formula, space group, case, functional, volume [Å³ per atom], experimental value
tetragonal Ag2HgSnTe4, I-4, -, r2SCAN+rVV10, 33.4, -
cubic double perovskite barium magnesium tungstate, -, -, HSE06+D3, 12.9, volume = 13.35 Å³/atom (diffraction)
tetragonal ZrPd5Ag2, I4/mmm, -, LAK, 17.5, -
cubic ZrPt4Sn, F-43m, -, MACE-MPA-0 (machine-learned potential), 17.8, -
hexagonal SrAu3Ga2, P6/mmm, -, AM05, 20.3, -
rhombohedral SrPd3PtAg, R3m, -, r2SCAN meta-GGA, 18.4, -
Ta3H2, Cccm, -, r2SCAN+rVV10, 11.7, -
Cd2Si2PSbAs2, C2, -, MS0, 24.6, -
orthorhombic YPtRh2O6, Cmmm, -, r2SCAN meta-GGA, 11.7, -
tetragonal Fe2TeS6, P42/mnm, at 5 GPa, r2SCAN meta-GGA, 17.6, -
monoclinic Sr2Pd6P, C2/m, -, r2SCAN meta-GGA, 18.5, -
In4P3As, P3m1, +2.4% uniaxial strain along [0001], vdW-DF3-opt2, 27.0, -